Within r2SCAN, CaPd5Si2 (space group Immm) is found to have a plasma frequency ωp of 4.37 eV, a vF,rms of 5.79 ×10⁵ m/s, a product of resistivity and mean free path of 15.9 ×10⁻¹⁶ Ω m², a smallest principal plasma frequency of 3.29 eV, a maximum plasma energy ħω_p of 5.95 eV and a ρλ along the most favorable axis of 9.05 ×10⁻¹⁶ Ω m².
Within r²SCAN shifted to the HSE06 gap, CaAl2SiN4 (space group Pmn21) is found to have a long-wavelength limit of the optical refractive index n∞ of 2.05, an electronic part of the relative permittivity (εel) of 4.19, a n at 589 nm of 2.09, a static electronic birefringence of 0.030, an optical birefringence at 589 nm of 0.034 and a Vd of 36.
Within SG4, ordered W0.5Mo0.5Ru3 (space group P-3m1) is found to have a density of states within about 0.4 eV of the Fermi energy of 1.002 states/eV per atom.
The (100) surface of Ga5As4 (space group I-4m2) was studied in r²SCAN+rVV10, where its specific surface energy equals 0.81 J m-2.
Ge vacancy in K2GeSe3 (space group P-1) (in the growth that favours it most) was studied in r²SCAN+rVV10 with HSE06 band edges, where its charge-state +2 formation energy (EF at the VB maximum) equals -0.13 eV, its charge-state +1 formation energy (EF at the VB maximum) equals 0.36 eV, its charge-state 0 formation energy (EF at the VB maximum) equals 1.03 eV, its charge-state -1 formation energy (EF at the VB maximum) equals 3.29 eV, its charge-state -2 formation energy (EF at the VB maximum) equals 5.29 eV and its charge-state -3 formation energy (EF at the VB maximum) equals 8.78 eV.
Within r2SCAN, FeNi4Ru (space group P-1) is found to have a Bader partial charge averaged over Fe sites of 0.49 e, a Bader partial charge averaged over Ni sites of -0.08 e and a Bader partial charge averaged over Ru sites of -0.15 e.
The (110) surface of Ca4Mg[B4O6(OH)6](CO3)2 (space group C2/m) (O termination above H, from the bulk band edges) was studied in HSE06, where its E_vac − E_VBM equals 6.97 eV.
Within rVV10, Sn4H6Cl10Si4 (space group P-1) (remark: without LO-TO splitting) is found to have a highest phonon wavenumber at q = 0 (without LO–TO splitting) of 1850 1/cm.
Within r2SCAN, ScTiFe4 (space group F-43m) (remark: doubtful) is found to have a lowest zone-centre optic mode frequency (negative when imaginary) of 190.9 1/cm.
Within r²SCAN with spin–orbit coupling, holes in ordered Bi2Te2.5Se0.5 (space group C2/m) (remark: The undoped crystal's own electrons and holes change the coefficient by 10 μV/K or more up to 10²¹ per cm³ at 300 K, up to 10²¹ at 600 K and up to 10²¹ at 900 K, and the second set's often at heavier doping and lower temperature too. Those values, of which some even have their sign reversed, hang on the overlap, and on giving electrons and holes the same relaxation time. r2SCAN can close a real gap. HSE06 gives these bands no gap) is found to have a (S²σ/τ)_max at T = 300 K of 2.1 ×10¹⁰ W/(m K² s), a (S²σ/τ)_max at T = 600 K of 1.3 ×10¹⁰ W/(m K² s) and a (S²σ/τ)_max at T = 900 K of 0.0013 ×10¹⁰ W/(m K² s).
Within r2SCAN, ScTiRu4AlSi (space group P4/mmm) is found to have a net magnetic moment μ of 0.00 μB per atom.
Electrons in PbZrO3 (space group Pnma) was studied in HSE06 with spin–orbit coupling, where its maximum power factor divided by relaxation time at 600 K with a Seebeck coefficient magnitude of at least 100 μV/K equals 18 ×10¹⁰ W/(m K² s).
Within r2SCAN, kesterite Ag2FeSnS4 is found to have an E_form of -0.39 eV per atom. Measurements on Ag2FeSnS4 (I-42m) find a formation enthalpy of -322.1 kJ/mol, or -0.4173 eV/atom (298 K, solid-state EMF).
Within WC, CaLu2S3 (space group P-3m1) is found to have a density of states within about 0.2 eV of the Fermi energy of 0.308 states/eV per atom.
Within r2SCAN, Sc6PdBi2 (space group P-62m) is found to have a density of states at the Fermi level with spin-orbit coupling of 0.70 per eV per atom.
CuS2 on 3C-SiC(001) was studied in r²SCAN with HSE06 band edges (remark: this method failed its lab check), where its n-type SBH equals -0.08 eV and its p-type SBH equals 2.30 eV.
Within r2SCAN, the (010) surface of Au3In (space group Pmmn) (ending in half a plane of AuIn over 2 Au) is found to have a half the trace of the surface stress tensor (tensile positive) of 1.0 N/m.
Ca2TaN3 (space group Cmc21) was studied in r2SCAN, where its hole effective mass along c equals 0.62 m₀, its mh* along b equals 1.3 m₀ and its effective mass of holes in the a direction equals 7.9 m₀.
Holes in La2P3N7 (space group C2/c) was studied in HSE06 with spin–orbit coupling, where its (S²σ/τ)_max at T = 300 K equals 17 ×10¹⁰ W/(m K² s), its (S²σ/τ)_max at T = 600 K equals 27 ×10¹⁰ W/(m K² s) and its (S²σ/τ)_max at T = 900 K equals 31 ×10¹⁰ W/(m K² s).
Mn (space group R-3m) was studied in HSE06, where its mean atomic volume equals 10.2 A^3/atom. Measurements on Mn (I-43m) find a volume of 12.20 Å³/atom (diffraction).
Within r²SCAN+U, LiYVO4 (space group Pbcm) is found to have a crystallographic density Dx of 4.54 g/cm^3 and an E_compound − E_competing phases of 46 meV atom⁻¹.
a film of cubic PdSb2 (111) on orthorhombic Cu3Al (100) was studied in r²SCAN+rVV10, where its minimum interfacial distance equals 2.53 Å.
Within PET-MAD-S 1.6 (machine-learned potential), Sc4N2Te3 (space group Pnma) (+3% uniaxial strain along [100], other dimensions held) is found to have an elastic strain energy of 6.614 meV atom⁻¹ and a uniaxial normal stress (compression negative) of 2.975 GPa.
Within r²SCAN+U, Sr3LaV4O12 (space group I4/m) is found to have a ratio of bulk modulus to shear modulus of 1.68, a vl of 7.67 km/s, a S-wave velocity VS of 4.42 km/s, an average sound velocity of 4.91 km/s, a ΘD of 645 K and a minimum lattice thermal conductivity of 1.8 W m⁻¹ K⁻¹.
Within r²SCAN+rVV10, K3Sc2USe6 (space group C2/m) is found to have an energy offset ΔE to the next same-spin valence band of 0.00 eV.
a film of Ni2B on diamond (100) was studied in r²SCAN with HSE06 band edges (remark: this method failed its lab check), where its n-type SBH equals 4.59 eV and its p-type SBH equals 0.70 eV.
Within r2SCAN, SrAuSn3 (space group I4mm) is found to have a mean atomic volume of 27.8 A^3/atom.
Within r²SCAN+rVV10 with HSE06 band edges, F_S in P-Cu2MoS4 is found to have an emission bandwidth at 300 K for hole capture by a center of charge 0 of 0.20 eV.
Within PET-MAD-S 1.6 (machine-learned potential), ordered Si0.5Ge0.125Sn0.375 (space group P2) (+1.2% uniaxial strain along [001]) (remark: without LO-TO splitting) is found to have a highest phonon wavenumber at q = 0 (without LO–TO splitting) of 420 1/cm.
Within r2SCAN, CaAu3Sn2 (space group C2/m) is found to have an interband ε2 at 3 eV of 14 and an interband ε2 at 5 eV of 5.0.
Within r2SCAN, YMn3Cu2 (space group P6/mmm) (remark: the magnetic order is undecided) is found to have a net magnetic moment μ of 0.60 μB per atom.
ZrNb3CrN5 (space group Imm2) was studied in PBEsol+SOC, where its density of states within about 0.2 eV of the Fermi energy equals 0.425 states/eV per atom, its largest single-site spin moment (m_max) equals 2.065 μ_B and its maximum magnitude of the site-projected orbital moment equals 0.019 μ_B.